{"formula": "La3Cu2Ga4", "sg": "Cm", "xc": "r2SCAN", "plasma frequency [eV]": 2.13, "root-mean-square Fermi velocity [×10⁵ m/s]": 2.77, "ρ0λ product [×10⁻¹⁶ Ω m²]": 35.5, "lowest plasma frequency ωp [eV]": 1.89, "maximum plasma energy ħω_p [eV]": 2.30, "figure of merit ρλ along the optimal transport axis [×10⁻¹⁶ Ω m²]": 31.0}
{"formula": "C₉H₁₂N₂O₄", "sg": "No. 9", "xc": "r²SCAN+rVV10", "electron effective mass [m0]": 11.00}
{"formula": "Ti₃Co₂Al", "sg": "No. 123", "xc": "r2SCAN", "ε″ (interband, 3 eV)": 22, "ε″ (interband, 5 eV)": 7.6}
{"formula": "N", "sg": "No. 167", "case": "0.5 GPa", "xc": "RS-DDH", "remark": "doubtful: the pseudopotential, basis or grid may have caused an error", "computed Eg (direct) [eV]": 13.41, "lab value": "N2 (Pa-3): optical gap 8.5 eV (film, 6 K, VUV absorption)"}
{"formula": "BiBeRuO₅", "sg": "No. 2", "xc": "r2SCAN", "elastic shear modulus [GPa]": 79, "Young's modulus [GPa]": 199}
{"formula": "SrCu₃O₄", "sg": "No. 65", "xc": "r²SCAN shifted to the HSE06 gap", "refractive index along the a axis at 589 nm": 2.75, "refractive index for 589 nm light polarised parallel to the b-axis": 2.62, "c-axis refractive index at 589 nm": 1.82}
{"formula": "Pb₄Mg₂Se₅Te", "sg": "No. 164", "case": "(112̄0) biaxial strain, ε∥ = +2.4%, ε⊥ = 0", "xc": "r2SCAN", "harmonic mean of the directional hole effective masses [m0]": 0.200, "strain-induced change in total energy [meV/atom]": 11.45, "avg. in-plane stress (+ = tension) [GPa]": 2.612}
{"formula": "CoSnTa₂O₈", "sg": "No. 113", "xc": "r²SCAN+U", "incompressibility [GPa]": 210}
{"formula": "Cu₂HgGeSe₂S₂", "sg": "No. 5", "case": "Mg-for-Cu substitution, in the growth limit that most favours this defect", "xc": "r²SCAN with HSE06 band edges", "defect formation energy at mid-gap [eV]": 0.34}
{"formula": "fluorite-type CoSi₂", "sg": "No. 225", "case": "Co_Si + Si_Co antisite pair, charge: 0", "xc": "r2SCAN", "site-exchange energy for two neighboring atoms [eV]": 2.63}
{"formula": "YAl₂Ge₂", "sg": "No. 164", "xc": "r2SCAN", "remark": "without LO-TO splitting", "ω_max(Γ) [cm⁻¹]": 301}
{"formula": "Co3GeSi", "sg": "Cmcm", "case": "no spin", "xc": "r2SCAN", "DOS near EF (about ±0.4 eV) [states/eV per atom]": 0.740, "total energy with respect to the ferromagnetically initialised solution [meV per Co atom]": 64.30}
{"formula": "Be₂HfZrTe₂", "sg": "No. 164", "xc": "r²SCAN+rVV10", "formation energy per atom [eV/atom]": 0.20}
{"formula": "Sr₂LaMg₂In₂", "sg": "No. 166", "xc": "r2SCAN", "magnetic moment per atom [μB per atom]": 0.07}
{"formula": "EuCu₄Al₈(101) surface", "sg": "No. 139", "case": "terminated by half a layer of Al over Al and Cu₂Al₂ and, on the other side, terminated by half a layer of Al over EuCu₂Al₂", "xc": "r2SCAN", "average surface formation energy [J m⁻²]": 1.31, "mean tensile surface stress τ (in-plane average) [N/m]": 1.4}
{"formula": "Rb2Pd3PtSe6", "sg": "P-3m1", "xc": "r²SCAN+rVV10", "V/N [Å3/atom]": 26.4}
{"formula": "Y₃Ir₇Ga₂", "sg": "No. 166", "xc": "r2SCAN", "ρλ product along the least favorable axis [×10⁻¹⁶ Ω m²]": 29.0}
{"formula": "C₁₃H₁₇BrN₂O", "sg": "No. 4", "xc": "r²SCAN+rVV10", "DOS effective mass md* of the conduction band [m0]": 4.3, "conduction-band effective DOS at room temperature [cm^-3]": 2.2e+20, "energy difference between the first and second conduction bands [eV]": 0.07, "effective mass (holes) [m0]": 15, "valence band DOS mass [m0]": 8.7, "Nv at room temperature [cm^-3]": 6.5e+20}
{"formula": "Sr2NbMoO6", "sg": "C2/m", "xc": "r²SCAN+U shifted to the HSE06 gap", "index of refraction for 589 nm light polarized perpendicular to the bc-plane": 2.76, "index of refraction at 40° to the b-axis for a wavelength of 589 nm": 2.79, "n (λ = 589 nm, E at 40° to c)": 2.90}
{"formula": "Ca2RhPd3Ge4", "sg": "P-4m2", "xc": "r2SCAN", "ε″ (interband, 3 eV)": 5.8, "ε″ (interband, 5 eV)": 6.7}
{"formula": "La4IrS3", "sg": "Cmmm", "xc": "r²SCAN+rVV10", "450 nm reflectance [%]": 33, "550 nm reflectance [%]": 22, "633 nm reflectance [%]": 24, "650 nm reflectance [%]": 26}
{"formula": "alpha-GaN", "case": "complex formed by an In-for-Ga substitution and an In-for-Ga substitution", "xc": "HSE06", "defect magnetic moment μ in the q = 0 state [Bohr magnetons]": 0}
{"formula": "Ba₂Y₂O₅", "sg": "No. 12", "case": "K-for-Ba substitution", "xc": "r²SCAN, against HSE06's band edges", "acceptor ionisation energy (EA − EV) [eV]": 0.88, "ionisation energy of the defect's deepest level with respect to the closer band edge [eV]": 0.88}
{"formula": "Ag₂HgSnSe₃S", "sg": "No. 8", "case": "free holes", "xc": "r²SCAN+SOC", "remark": "The undoped crystal's own electrons and holes change the coefficient by 10 μV/K or more up to 10¹⁸ per cm³ at 300 K, up to 10¹⁹ at 600 K and up to 10²⁰ at 900 K, and the second set's often at heavier doping and lower temperature too. Those values, of which some even have their sign reversed, hang on the gap, and on giving electrons and holes the same relaxation time. r2SCAN usually makes a gap too narrow. HSE06 gives these bands a gap of 0.57 eV", "highest power factor normalised by the relaxation time at room temperature with a Seebeck coefficient of magnitude no less than 100 microvolts per K [×10¹⁰ W/(m K² s)]": 13}
{"formula": "MgPb2SnSe3S", "sg": "Pm", "xc": "HSE06", "formation energy per atom [eV/atom]": -0.71}
{"formula": "LaCo2AlO5", "sg": "Cc", "xc": "r²SCAN+U", "formation energy per atom [eV/atom]": -2.52}
{"formula": "CaScCu₂Si₂", "sg": "No. 164", "xc": "r2SCAN", "remark": "metallic, and in good metals electrons carry most of the heat", "K/G": 1.55, "longitudinal wave speed cL [km s⁻¹]": 6.07, "transverse sound velocity [km s⁻¹]": 3.58, "average sound velocity [km s⁻¹]": 3.97, "TD [K]": 454, "κph,min [W/m-K]": 1.1}
{"formula": "CaF2-type PtAl₂", "xc": "PBEsol", "formation energy per atom [eV/atom]": -0.87, "lab value": "formation enthalpy -252 kJ/mol (quoted from the de Boer and Pretorius compilations)"}
{"formula": "Al₂BiP(211) surface", "sg": "No. 122", "xc": "r2SCAN", "γ_surf [J m⁻²]": 0.74}
{"formula": "LaNiAgAl₅", "sg": "No. 44", "xc": "r2SCAN", "incompressibility [GPa]": 96}
{"formula": "Ta(110)/Ta₂O₅(100) interface", "xc": "r²SCAN+rVV10 with HSE06 band edges", "ΦBn [eV]": 1.09, "lab value": "Ta on Ta2O5: Schottky barrier for electrons 1.5 eV (passive film grown on the metal, in electrolyte, internal photoemission)"}
{"formula": "La₂RuAl", "sg": "No. 8", "xc": "r2SCAN", "formation energy per atom [eV/atom]": -0.37}